Reported measurements

composition & method & unit cell volume \\
\hline
ErPH5CO7 (P-1, Z = 2, 293 K, diffraction) & experiment & 311.7 Å³, or 10.39 Å³ per atom \\
Y4S3(Si2O7) (I41/amd, Z = 8) & experiment & 1851 Å³, or 14.46 Å³ per atom \\